[evGW0 from r2SCAN] B20 RuGe (space group P213): minimum vertical QP gap in eigenvalue-only self-consistent GW with fixed W (evGW0) = 0.45 eV [observed: band gap = 0.15 eV (B20 cubic, ceramic, electrical resistivity)]
[DFT-LDA] Pb2GeSn (space group R-3m) (remark: without LO-TO splitting): highest-frequency Γ mode without LO–TO splitting = 234 cm^-1
[PET-MAD-S 1.6 (machine-learned potential)] In2GeS (space group I-42d): lowest zone-centre optic mode frequency (negative when imaginary) = 34.37 cm^-1
[DFT-LDA] BiTeCl, sheet: average in-plane Young's modulus Y2D = 29.46 N/m
[r2SCAN+rVV10] KAgMg2Cl6 (space group C2/c): E_above_hull = 108 meV atom⁻¹, cohesion energy = 3.40 eV atom⁻¹, crystallographic density Dx = 2.44 g cm⁻³
[r2SCAN meta-GGA] Sc3Ru3BP2 (space group P-62m): free-carrier plasma frequency = 2.65 eV, Fermi-surface rms average of vF = 4.56 ×10⁵ m/s, interconnect figure of merit ρλ = 33.7 ×10⁻¹⁶ Ω m², smallest principal plasma frequency = 1.01 eV, maximum Drude plasma frequency = 4.36 eV, ρλ along the most favorable axis = 12.7 ×10⁻¹⁶ Ω m²
[r2SCAN+rVV10] CsScP2SeS6 (space group C2): formation energy from the elements = -1.0 eV atom⁻¹
[r2SCAN meta-GGA] LiBC (space group P63/mmc): crystallographic density Dx = 2.17 g cm⁻³, formation energy with respect to competing phases = -87 meV atom⁻¹, cohesion energy = 5.58 eV atom⁻¹
[r2SCAN meta-GGA] ScInS2 (space group R-3m): cell volume per atom = 23 Å³ per atom
[r2SCAN with HSE06 band edges] Ag2InBS4 (space group I-4), Co_{In}, at the chemical potential limit most favorable to the defect: defect formation energy at mid-gap = 0.21 eV
[HSE06 + SOC] Zn(OH)F (space group Pnma), holes: thermopower S with 1e+18 carriers/cm³ at 900 K = 770 μV/K, thermopower S with 1e+19 carriers/cm³ at 900 K = 572 μV/K, thermopower S with 1e+20 carriers/cm³ at 900 K = 374 μV/K, thermopower S with 1e+21 carriers/cm³ at 900 K = 180 μV/K
[r2SCAN meta-GGA] LiYW2O8 (space group P2/c), T/K = 300: 50% thermal conductivity accumulation frequency = 59 cm^-1, 90% thermal conductivity accumulation frequency = 370 cm^-1
[r2SCAN+rVV10] Ag8SiTe6 (space group Pmn21): cell volume per atom = 26 Å³ per atom
[r2SCAN meta-GGA] CaAgScSe3 (space group P21/m): C44 = 29.6 GPa, C55 = 20.4 GPa, C66 = 35.5 GPa, C15 = -13.5 GPa, C25 = 2.7 GPa, C35 = 12.1 GPa
[r2SCAN+U+rVV10] monoclinic VO2 (space group P21/c), (11-1)-oriented surface: surface energy σ = 0.7 J/m^2
[r2SCAN+rVV10] LiIn(IO3)4 (space group P-1): G-modulus = 22.1 GPa, tensile modulus = 56.0 GPa, Poisson's ratio = 0.27, crystallographic density Dx = 5.14 g cm⁻³, bulk modulus = 38.9 GPa, Ranganathan–Ostoja-Starzewski anisotropy index = 2.0
[r2SCAN+rVV10] Ga4Sb3As (space group I-42m), self-trapped electron (remark: no self-trapped carrier was found): self-trapping energy = 0.00 eV
[r2SCAN + SOC] TiGe2O6 (space group C2/c), electrons: max. power factor/τ (T = 300 K) = 7.7 ×10¹⁰ W/(m K² s), max. power factor/τ (T = 600 K) = 13 ×10¹⁰ W/(m K² s), max. power factor/τ (T = 900 K) = 14 ×10¹⁰ W/(m K² s)
[r2SCAN meta-GGA] TaMoZnPt (space group Pmmm): formation energy from the elements = -0.3 eV atom⁻¹
[r2SCAN meta-GGA] Y2PtCu (space group P21/m): unscreened Drude ħω_p = 3.84 eV, lowest principal unscreened plasma frequency = 2.91 eV, position of the lowest plasmon resonance = 12.46 eV, plasmonic figure of merit −ε′/ε″ at 633 nm = 0.53, solar absorptance of an opaque sample = 40 %, T_vis of a 10 nm film = 40 %
[r2SCAN meta-GGA] Ta3Pt5Sb5 (space group C2): net magnetic moment μ = 0.0 μ_B/atom
[OFR2] Tl3PS4 (space group Pnma): unit-cell parameter a = 8.781 Å, cell length b = 10.741 Å, c = 8.987 Å [observed: a = 8.733, b = 10.849, c = 8.959 Å (diffraction, on the paper's own axes)]
[r2SCAN meta-GGA] YTi3N5 (space group Cmcm): crystallographic density Dx = 5.23 g cm⁻³, cohesion energy = 6.45 eV atom⁻¹, total density of states (TDOS) at EF = 0.02 per eV per atom
[DFT (PBEsol)] Ca2MgCdO4 (space group Cmmm): bulk modulus B0 = 128 GPa